Simulation summary

Q: What does DD-r2SCANH give for β-silicon nitride (uniaxial strain ∥ [0001]: +2%, transverse dimensions constant)?
A: The theoretical min. direct gap is 6.892 eV.
Measurements on unstrained Si3N4 (γ, spinel, Fd-3m) find a band gap of 5.05 eV.

Task: estimate the r2SCAN+U result for MnInZrF7 (Cmcm).
Answer: net magnetic moment μ 0.00 μB per atom

Task: estimate the B3LYP result for EuK2SiSe5 (#14).
Answer: mean atomic volume 31.7 A^3/atom
As measured, it has a volume of 28.44 Å³/atom (171 K, diffraction).

Task: estimate the DFT (r2SCAN) result for AlRu3Ti4 (#47).
Answer: real part of the relative permittivity at 633 nm 11 and imaginary permittivity ε″ at 633 nm 31

Q: What does r2SCAN with HSE06 band edges give for interstitial O in CaBi2O4 (C2/c) (in the growth that favours it most)?
A: The formation energy at the VBM for charge state +2 is -1.03 eV, the formation energy at the VBM for charge state 0 is 1.60 eV, the formation energy at the VBM for charge state -1 is 3.36 eV and the formation energy at the VBM for charge state -2 is 5.20 eV.

Task: estimate the DFT (r2SCAN) result for CoFe2B2 (#71).
Answer: spectral reflectance R(λ) at 450 nm 51 %, spectral reflectance R(λ) at 550 nm 55 %, spectral reflectance R(λ) at 633 nm 57 % and spectral reflectance R(λ) at 650 nm 57 %

Task: estimate the DFT (r2SCAN) result for AlCd5Sc6 (#65).
Answer: theoretical bandgap 0.00 eV

Task: estimate the DFT (r2SCAN) result for Sr2CaAl2P4 (C2/m) (at 300 K).
Answer: median group velocity v_g of the heat carriers in the direction of maximum thermal conductivity 2.0 km s⁻¹ and median relaxation time τ of the heat carriers in the direction of maximum thermal conductivity 5.8 ps